DFT results

* orthorhombic MgZnTe₂ in Pmc2₁: r²SCAN and r²SCAN+rVV10 high-frequency dielectric constant ε_∞ 6.17, ionic dielectric constant 2.47, refractive index (RI) 2.48, refractive index anisotropy (Δn) 0.038, below-gap reflectance 0.181, optical polarizability 18.6 Å³ per formula unit
* chalcopyrite AgInSe₂ in I4̄2d: HISS theoretical largest spacing between adjacent energy levels near the Fermi level 1.451 eV, theoretical energy of the lowest unoccupied state relative to the highest occupied state 1.451 eV [observed: band gap = 1.19 eV (optical transmission edge)]